Computed values

trigonal BiO6PdSb (P-31c) | HSE06 | calculated band gap: 2.23 eV
TiO2 (I41/amd) | HSE06 | calculated band gap: 3.59 eV; vs measured: TiO2 (phase not stated): band gap = 3.3 eV
Cs2Mn2InAsF6 (C2221) | r2SCANh | calculated band gap: 2.74 eV
Ag2InGaTe4 (I-42m), (100) surface, 6.3 Å film | HISS | calculated band gap: 1.78 eV; vs measured: AgGa0.5In0.5Te2 (alloy, I-42d): band gap = 1.14 eV (film, optical absorption)
AgIn3Sb2Te2 (P-4m2) | HSE06+D3 | calculated band gap: 0.61 eV
rhombohedral Ca2MnPuO6 (calcium manganese plutonium oxide) (R-3) | HSE06 | calculated band gap: 2.37 eV
Ag2CuSnSe4 (I-4), (100) surface, 14.7 Å film | GAM | calculated band gap: 0.00 eV
tetragonal intermetallic CoIn2 (P4/mmm), no spin | r2SCAN | calculated band gap: 0.00 eV
orthorhombic zinc hydroxide fluoride (Pnma) | r2SCAN | calculated band gap: 3.40 eV; vs measured: Zn(OH)F (Pna21): optical gap = 3.6 eV (298 K, direct transition assumed in Tauc analysis, UV-Vis Tauc plot)
6R-tantalum(IV) sulfide (R3m), +3.6% shear strain between [11-20] and [0001] | TM | calculated band gap: 0.00 eV
triclinic CsAgBr6 (cesium silver bromide) (P-1) | HSE06 | calculated band gap: 0.86 eV
AgBi2SnS5 (Cmc21) | HSE06 | calculated band gap: 0.00 eV